Simulation summary

formula & space group & method & directionally averaged linear coefficient of thermal expansion (CTE) at 300 K [10⁻⁶/K] & CTE perpendicular to c at 300 K [10⁻⁶/K] & c-axis coefficient of thermal expansion (CTE) at 300 K [10⁻⁶/K] & mean Gruneisen parameter ⟨γ⟩ (300 K) & constant-pressure heat capacity at 300 K [J/(mol K)] & entropy at 298.15 K [J/(mol K)] & expt. \\
\hline
xenotime yttrium phosphate (YPO4) & #141 & PET-OMAD-S (machine-learned potential) & 4.669 & 4.259 & 5.490 & 0.826 & 101.22 & 94.68 & linear thermal expansion coefficient 6.2 10⁻⁶/K (zircon, 293 to 1273 K, dilatometer), linear thermal expansion coefficient 5.7 10⁻⁶/K (zircon, 298 to 1273 K, dilatometer), linear thermal expansion coefficient 6 10⁻⁶/K (zircon, along c, 293 to 1293 K, high-temperature XRD), heat capacity 103.81 J/(mol K) (298 K), standard entropy 93.84 J/(mol K) (298.15 K, experimental value quoted from Gavrichev et al. 2010) \\